First-principles data

Hf3SnO8 (hafnium tin oxide) (P2, no. 3) | GW (G0W0 from r²SCAN) | calculated band gap 6.0 eV
Ge2H7NS (Cc, no. 9) | evGW0@r²SCAN | calculated band gap 5.0 eV
Zn4CsAs2P (P4/mmm, no. 123) | hybrid DFT (HSE06) | calculated band gap 0.5 eV
intermetallic La4Pt3Cu (Pmm2, no. 25) | DFT (r2SCAN) | calculated band gap 0.0 eV
K2ZrH6 (P-62m) | hybrid DFT (HSE06) | calculated band gap 4.7 eV
ReNaK2Cs2O6 (C2/m, no. 12) | hybrid DFT (HSE06) | calculated band gap 3.4 eV
Cs3Bi2Cl9 (cesium nonachlorodibismuthate) (P-3m1, no. 164) | hybrid DFT (HSE06) | calculated band gap 3.8 eV [lab value: Cs3Bi2Cl9 (Pnma): optical gap 3.02 eV (UV-vis absorption)]
Cs4FeO3 (P-1) | hybrid DFT (HSE06) | calculated band gap 2.5 eV
C18H14OS2 (P-1, no. 2) | hybrid DFT (HSE06) | calculated band gap 3.2 eV
C8H5FeNO2S (P21/m, no. 11) | hybrid DFT (HSE06) | calculated band gap 4.1 eV
Tl2CuMnBr5 (thallium copper manganese bromide) (Cmc21, no. 36) | hybrid DFT (HSE06) | calculated band gap 2.9 eV
NiHfTe2 (nickel hafnium telluride) (Cmce, no. 64) | hybrid DFT (HSE06) | calculated band gap 0.0 eV